r²SCAN + SOC run on Sn₄CaSr₃O₁₂ (space group Pm), free holes finished: highest power factor over relaxation time (300 K) = 15 ×10¹⁰ W/(m K² s), highest power factor over relaxation time (600 K) = 25 ×10¹⁰ W/(m K² s), highest power factor over relaxation time (900 K) = 27 ×10¹⁰ W/(m K² s)
r²SCAN run on Ru₂MgO₆ (space group P4₂/mnm) finished: density = 5.60 g/cm³, energy above competing phases = -67 meV/atom, cohesive energy = 5.01 eV/atom
HSE run on Hf₂CoSrN₄ (space group Cmcm) finished: theoretical least direct gap = 1.41 eV, theoretical band gap with spin-orbit coupling = 1.12 eV
r²SCAN run on InPd₆Hf (space group P4/mmm) finished: formation energy = -0.7 eV/atom
r²SCAN+U, scaled to measurement run on ZnMgSe₂ (space group Pmn2₁) finished: energy of Mn²⁺'s emission from r2SCAN+U = 2.33 eV
r²SCAN run on RuCoCaGe₂ (space group I4̄m2) finished: formation energy = -0.5 eV/atom
r²SCAN+rVV10 run on VBi₂Se₄ (space group C2/m) finished: effective density of valence states at 300 K = 4.8e+19 per cm³, distance to the next valence band of its spin = 0.19 eV, distance to the valence top of the other spin = 1.11 eV
r²SCAN+rVV10 run on C₈H₇EuO₉S (space group P1̄) finished: shear modulus = 14.4 GPa, Young's modulus = 37.8 GPa, Poisson ratio = 0.31, density = 2.60 g/cm³, hydrostatic bulk modulus = 27.1 GPa, universal anisotropy index = 3.7
r²SCAN+rVV10 run on Ag₄IBr₂Cl (space group I4̄2m) finished: energy above hull = 67 meV/atom, cohesive energy = 2.69 eV/atom, density = 5.25 g/cm³, formation energy with spin-orbit coupling = -0.378 eV/atom
r²SCAN run on lithium metasilicate (space group Cmc2₁) finished: highest phonon frequency = 1147 cm-1, highest longitudinal phonon frequency at gamma = 1147 cm-1, mean phonon frequency = 488 cm-1, Debye temperature of the mean phonon frequency = 937 K, widest phonon gap = 87 cm-1, zero point energy = 90.8 meV/atom
r²SCAN run on Ga₅O₈H (space group P6₃mc), 300 K finished: lattice thermal conductivity within one 100 nm grain (a) = 4.9 W/(m K), lattice thermal conductivity within one 100 nm grain (b) = 4.9 W/(m K), lattice thermal conductivity within one 100 nm grain (c) = 3.6 W/(m K)
r²SCAN+U run on nickel arsenate (space group P1̄) finished: mean electron effective mass = 0.42 m_e
r²SCAN run on Ca2NCl (space group R-3m) finished: electronic permittivity by r2SCAN = 4.27
r²SCAN run on Au₂Pd₃Zr (space group Cmmm), -1% isotropic strain within the (001) plane finished: lowest optical phonon at the zone centre (negative if imaginary) = 81.16 cm⁻¹
HSE run on Bi₂In₂Cs₂O (space group C2/m) finished: theoretical band gap = 0.8 eV
r²SCAN+rVV10 with HSE06 band edges run on K3OI (space group Pm-3m), N on O's site, in the growth that favours it most finished: formation energy with Fermi level in mid gap = 2.54 eV
r²SCAN run on Ga₃PdCa₂ (space group P6₃/mmc) finished: mean Bader basin volume (Ca) = 14.0 Å³, mean Bader basin volume (Pd) = 24.1 Å³, mean Bader basin volume (Ga) = 21.5 Å³
r²SCAN+rVV10 run on EuYb2SbBr3 (space group P4/mmm) finished: net magnetic moment = 1.0 μB/atom
r²SCAN with HSE06 band edges run on silica (space group Cc), O-site N, under growth conditions most conducive to the defect, on the 4a site at (0.44, 0.44, 0.02) finished: formation energy with Fermi level in mid gap = 2.57 eV
HISS run on InNb₃ (space group Pm3̄n), under 12 GPa pressure (remark: doubtful: differences from other cells or methods may come from unequal k-meshes, smearings or other settings) finished: density of states within about 0.2 eV of the Fermi level = 1.136 states/eV per atom
HSE run on Zn4Se3S (space group P-43m), F on Se's site finished: transition level above valence band (+1/-1) = 2.14 eV, transition level below conduction band (+1/-1) = 0.44 eV
GGA-PBEsol run on CrPd5 (space group P-62m) finished: resistivity at 300 K (a) = 47 μΩ cm, resistivity at 300 K (c) = 150 μΩ cm
r²SCAN run on Sc2(CN2)3 (space group R-3c), (11-20) surface, ending in CN4 over 2 C, from the bulk band edges finished: surface ionization energy = 7.2 eV
r²SCAN run on HfIn₂TeO₈ (space group Cmmm) finished: quadrupole coupling size (Hf) = 4122 MHz, highest NQR line (Hf) = 826 MHz, field gradient Vzz (Te) = 2.90 ×10²¹ V/m², field gradient's asymmetry (Te) = 0.67
r²SCAN run on PtPdNiTi (space group I4̄m2) finished: nearest neighbours (Ni–Pd) = 2.66 Å, nearest neighbours (Ti–Pt) = 2.66 Å
r²SCAN run on Rb2KRhCl6 (space group P-3m1), neutral Rh interstitial, 30-atom cell finished: largest shift of a host atom = 0.851 Å
r²SCAN+rVV10 run on C3H12NNaO8P2 (space group P-1) finished: volume = 9 Å³/atom; vs measured: volume = 8.98 Å³/atom (120 K, diffraction)
GGA-PBEsol run on Co₂Fe₃ (space group P4/mmm) finished: net magnetic moment = 2.3 μB/atom
r²SCAN run on Ca3Cu2Ga7 (space group R-3m) finished: resistivity times mean free path along worst axis = 19.9 ×10⁻¹⁶ Ω m²
r²SCAN run on Heusler MnCo2Si (space group Fm-3m) finished: density of states within about 0.2 eV of the Fermi level = 0.279 states/eV per atom, mean Fermi velocity = 5.684 10⁵ m/s, spin polarisation near the Fermi level = 98.98 %, largest spin moment on one atom = 3.153 μB; vs measured: ordered moment = 3.6 μB (L21, for Mn)
r²SCAN and HSE06 run on SnMnLi₂S₄ (space group Pc) finished: strongest infrared line = 340 cm-1, strongest infrared line's intensity = 381 km/mol, total infrared intensity = 2562 km/mol, highest polar longitudinal frequency = 416 cm-1
r²SCAN+rVV10 run on YPS4 (space group C2/m) finished: field gradient Vzz (Y) = -5.17 ×10²¹ V/m², field gradient's asymmetry (Y) = 0.80, field gradient Vzz (P) = 2.66 ×10²¹ V/m², field gradient's asymmetry (P) = 0.80